* BiMg$_2$AlO$_6$ (space group R3, no. 146): DFT (r2SCAN) G 99 GPa, Young's modulus (Y) 249 GPa
* pyrochlore Y$_2$Ti$_2$O$_7$: hybrid DFT (HSE06) theoretical smallest direct band-gap energy E$_g$,dir 4.52 eV
* CsBa$_2$F$_5$ (space group Imm2, no. 44): DFT (r2SCAN) V/N 24.1 Å^3/atom
* CoNiSi$_2$ (space group P4/mmm, no. 123): DFT (LDA) V/N 10.5 Å^3/atom
* InGaS$_3$ (11-20) (space group R3c, no. 161), 9.5 Å film: DFT (PBEsol) conduction band minimum below the vacuum level 5.38 eV
* SrCaO2 (space group R-3m), no spin: DFT (PBE) theoretical band gap 3.41 eV
* zinc-blende BP, +2.4% uniaxial strain along [111]: DFT (PBEsol) lattice parameter along the a axis 4.551 angstrom, mass per unit volume 2.946 g/cc, average nearest-neighbour interatomic distance 1.963 angstrom, shortest B nearest-neighbour distance 1.963 angstrom, longest B bond length in the first coordination shell 1.994 angstrom, ⟨ε$_⊥$⟩ -0.208 % [experimental value: unstrained BP (sphalerite, F-43m): a = 4.538 Å (298 K, low-temperature form), density = 2.97 g/cm³ (theoretical (X-ray) density)]
* nitratine (NaNO3) (space group R-3c), at 7.5 GPa: SCAN V/N 10.3 Å^3/atom [experimental value: NaNO3 (R-3c) at ambient pressure: volume = 12.69 Å³/atom (diffraction)]
* HfZrS$_2$Te$_2$ (space group Pm, no. 6), free-standing 2D crystal, 2 layers: PBE+D3(BJ) cleavage energy E$_{cl}$ 0.46 J/m²
* Ru (space group Fm-3m, no. 225): DFT (PBEsol) DOS within ~0.2 eV of E$_F$ 1.052 states/eV per atom, Fermi velocity averaged over the Fermi surface 6.968 10⁵ m/s, Voigt–Reuss–Hill shear modulus 210.0 GPa, Hill-averaged Young's modulus 523.4 GPa, c$_{11}$ 529.1 GPa, c$_{12}$ 251.6 GPa [experimental value: Ru (P63/mmc): Young's modulus = 411.88 GPa; Ru (hcp, P63/mmc): shear modulus = 173 GPa (298 K, annealed)]
* h-BN (space group P63/mmc), +1.5% shear strain between [11-20] and [1-100]: DFT (PBE) CBM effective mass 0.53 mₑ
* RuSe$_2$ (space group P4$_2$/mnm, no. 136): MACE-MPA-0 (machine-learned potential) ΔE$_f$ -0.16 eV per atom [experimental value: RuSe2 (Pa-3): formation enthalpy = -175.3 kJ/mol (298.15 K, weighted average of second- and third-law evaluations, selenium vapour pressure)]
* InAlN$_2$ (space group P3m1, no. 156): DFT (PBEsol) Debye temperature (elastic) 527.1 K
* Ga$_2$Nb$_3$Br$_9$ (space group C2/m, no. 12): r2SCAN+rVV10 theoretical band gap 1.01 eV
* Nb$_3$In (space group Pm-3n, no. 223): DFT (r2SCAN) DOS within ~0.2 eV of E$_F$ 1.477 states/eV per atom
* hexagonal VB$_2$: DFT (PBEsol) c$_{33}$ 513.8 GPa, c$_{44}$ 241.8 GPa, isotropic Poisson ratio (VRH) 0.167, v$_L$ (polycrystal) 11.06 km s⁻¹, S-wave velocity of the polycrystalline material 6.994 km s⁻¹, Debye temperature (elastic) 1161 K [experimental value: Debye temperature = 850 K (calorimetric, low-temperature specific heat)]